{"compound": "orthorhombic PtIrGeSi", "space_group": "Pmn21", "method": "LDA", "calculated bandgap [eV]": 0.00}
{"compound": "MoFeB2", "space_group": "Pnma", "method": "r2SCAN", "calculated bandgap [eV]": 0.00}
{"compound": "monoclinic LaPO", "space_group": "P21/m", "method": "r2SCAN", "calculated bandgap [eV]": 0.00}
{"compound": "tetragonal BaNa4S2Br2", "space_group": "P4/mmm", "system": "at the lattice parameters of Na4BaS2I2", "method": "SCAN", "calculated bandgap [eV]": 2.45}
{"compound": "rutile tin(IV) oxide", "space_group": "P42/mnm", "system": "(001)-plane biaxial strain: +2.25%", "method": "HSE06@PBE", "calculated bandgap [eV]": 2.53, "expt.": "unstrained SnO2 (rutile, P42/mnm): band gap 3.8 eV (powder, UV-vis-NIR diffuse reflectance)"}
{"compound": "Sr3Bi2Te2S4", "space_group": "R-3m", "method": "HSE06", "calculated bandgap [eV]": 1.56}
{"compound": "NaCoMn2O6", "space_group": "P1", "method": "r²SCAN+U", "calculated bandgap [eV]": 2.50}
{"compound": "L12 SnPt3", "space_group": "Pm-3m", "method": "r2SCAN", "calculated bandgap [eV]": 0.00}
{"compound": "orthorhombic Sn2Ca", "space_group": "Cmcm", "method": "r2SCAN", "calculated bandgap [eV]": 0.00}
{"compound": "rhombohedral indium(II) telluride", "space_group": "R3m", "method": "HSE06", "calculated bandgap [eV]": 1.38, "expt.": "InTe (I4/mcm): band gap 0.22 eV (polycrystal, optical absorption)"}
{"compound": "orthorhombic Ti4La2KRbO12", "space_group": "Amm2", "method": "HSE06", "calculated bandgap [eV]": 3.52}
{"compound": "tetragonal Ti3O5F2", "space_group": "I-4m2", "method": "vdW-DF3-opt2", "calculated bandgap [eV]": 1.74}